Calculated properties

[PBEsol] Zr3Sb in P4_2/n, #86, (100) face: vacuum work function = 3.59 eV
[r2SCAN] Zn2Sr in Imma, #74, (010) face, Sr-terminated, with Zn beneath: vacuum work function = 2.67 eV
[r2SCAN] Sc6As2S in C2/m, #12, (001) face, Sc-terminated, with S beneath: vacuum work function = 2.97 eV
[LDA] WGeAs in C2/m, #12, (001) face: vacuum work function = 5.21 eV
[r2SCAN] Ti3NbN4 in Pm-3m, (100) surface, ending in Ti2N2 over TiNbN2: vacuum work function = 2.90 eV
[r2SCAN+rVV10] TlAu2Sb2 in C2/m, #12, (20-1) face: vacuum work function = 4.16 eV
[r2SCAN+D4] A7 P in R-3m, #166, (0001) face: vacuum work function = 4.52 eV; vs lab value: P (orthorhombic black phosphorus, Cmce): work function 4.11 eV (UPS)
[r2SCAN] NbTaO4 in I4_1, #80, (110) face: vacuum work function = 3.61 eV